Co1 Ni1 (No. 164) by r2SCAN → mean Bader effective charge QB of Co 0.07 e, mean Bader effective charge QB of Ni -0.07 e
Al1 C2 N2 Nb3 (No. 156) by AM05 → average volume per atom 13 Å³ per atom
Al5 Ga6 Y1 (No. 65) by r2SCAN → resistivity × MFP, worst axis 11.3 ×10⁻¹⁶ Ω m²
Zr2Fe2Al (Immm), -1.5% uniaxial strain along [100] by revTPSS → electronic density of states near the Fermi level (within about 0.2 eV) 0.735 states/eV per atom
C₁₅H₁₄N₂O₄ (No. 15) by r2SCAN+rVV10 → mean Bader atomic volume of carbon 9.2 Å3, mean Bader atomic volume of hydrogen 6.0 Å3, mean Bader atomic volume of oxygen 15.6 Å3, mean Bader atomic volume of nitrogen 15.6 Å3
manganese antimonate (MnSb₂O₆) (No. 150) by HSE06 → ΔEf -1.6 eV/atom
(Ni₀.₇₅Rh₀.₂₅)₂Ge (No. 62), chemically disordered alloy by r2SCAN → mixing enthalpy -5.6 meV per atom, symmetric Margules parameter W -0.044 eV per shared site, crystallographic density Dx 9.57 g/cc, (V − V_Vegard)/V_Vegard 1.2 %
Ga3 Ru4 Ti2 (No. 164) by r2SCAN → nearest-neighbour Ti–Ru distance 2.57 Å, nearest-neighbour Ru–Ga distance 2.59 Å
CaAs2P (P-1) by r2SCAN → G-modulus 27 GPa, Young's modulus of elasticity 68 GPa
CdC₅ONH₅Cl₂ (No. 15), valence-band holes by r2SCAN+SOC → thermopower S with 1e+18 carriers/cm³ at 300 K 697 μV K⁻¹, thermopower S with 1e+19 carriers/cm³ at 300 K 499 μV K⁻¹, thermopower S with 1e+20 carriers/cm³ at 300 K 303 μV K⁻¹, thermopower S with 1e+21 carriers/cm³ at 300 K 115 μV K⁻¹
Al1 In1 Sb2 (No. 160), absolute temperature 600 K by r2SCAN+rVV10 → lattice thermal conductivity (κl) along [100] 7.5 W/m-K, b-axis lattice thermal conductivity 7.5 W/m-K, lattice thermal conductivity along the c axis 5.5 W/m-K
Br2 Cd1 Hg1 (No. 166) by r2SCAN+rVV10 → ΔEf -0.7 eV/atom
Heusler MgNi₂In (No. 225) by MGGAC → electronic density of states near the Fermi level (within about 0.2 eV) 0.582 states/eV per atom, Fermi velocity averaged over the Fermi surface 5.839 10⁵ m/s
Be1 Hf1 N2 (No. 156) by DD-RSH-CAM with spin-orbit coupling → calculated band gap Eg 3.3 eV
ScIr2In (P4/mmm) by PET-OMat-S (machine-learned potential) → average volume per atom 17 Å³ per atom
Ca5 O6 Sr1 (No. 12), (1 3 1) surface plane, Ca5 O6 Sr1-terminated, with Ca5 O6 Sr1 beneath, from the bulk band edges by r2SCAN → surface ionization energy 4.2 eV
half-Heusler ThNiSn(110)/tetragonal InGaP₂(112) [zincblende (110)] stack by r2SCAN+rVV10 with HSE06 band edges → VBM of ThNiSn relative to InGaP₂ 0.61 eV, CBM of ThNiSn relative to InGaP₂ -0.93 eV
Al3AsTe3 (Cm), at 300 K by r2SCAN+rVV10 → frequency ω at which the normalized cumulative κL of 100 nm grains reaches 50% 61 1/cm, frequency ω at which the normalized cumulative κL of 100 nm grains reaches 90% 107 1/cm
Cs1 Cu5 S3 (No. 51) by HSE06 → calculated band gap Eg 1.2 eV; vs experiment: band gap 1.41 eV (UV-vis diffuse reflectance)
Al1 O6 Sc1 W1 (No. 163) by r2SCAN → mean Bader atomic volume of scandium 8.7 Å3, mean Bader atomic volume of aluminum 3.1 Å3, mean Bader atomic volume of tungsten 8.4 Å3, mean Bader atomic volume of oxygen 12.7 Å3
Cd1 Se4 Zn3 (No. 160), +2.4% (11-20) biaxial strain by r2SCAN → calculated smallest direct gap 1.104 eV; vs experiment: Cd1 Se4 Zn3 (alloy, F-43m): band gap 2.46 eV (film, 15 K, photoluminescence)
Pd8 Y3 Zn1 (No. 160) by r2SCAN → plasma energy 3.13 eV, vF,rms 4.27 ×10⁵ m/s, product of resistivity and mean free path 22.6 ×10⁻¹⁶ Ω m², minimum plasma frequency 3.08 eV, highest plasma frequency ωp in any direction 3.16 eV, best-axis ρλ 22.3 ×10⁻¹⁶ Ω m²
Y6In2C (Fm-3m) by r2SCAN → number of electrons outside the atoms per formula unit 0.62
Ba3V2O7 (I4/mmm) by r2SCAN+U shifted to the HSE06 gap → long-wavelength index of refraction 2.21, high-frequency dielectric constant 4.88, RI at 589 nm 2.30, Δn(λ → ∞) 0.146, optical birefringence at 589 nm 0.172, lowest photon energy with direct absorption coefficient α_dir ≥ 1 μm⁻¹ 3.72 eV